| compound | symmetry | system | theory | remark | highest zone-center phonon frequency [cm⁻¹] | lab value |
|---|---|---|---|---|---|---|
| cubic CdF2 | - | pressure: 2.5 GPa | PBEsol | without LO-TO splitting | 316 | CdF2 (Fm-3m) at ambient pressure: highest zone-centre phonon 315 cm⁻¹ (300 K, Raman scattering) |
| Ga2BAs2Sb | I-4m2, tetragonal | - | PET-OMAD-S (machine-learned potential) | without LO-TO splitting | 557 | - |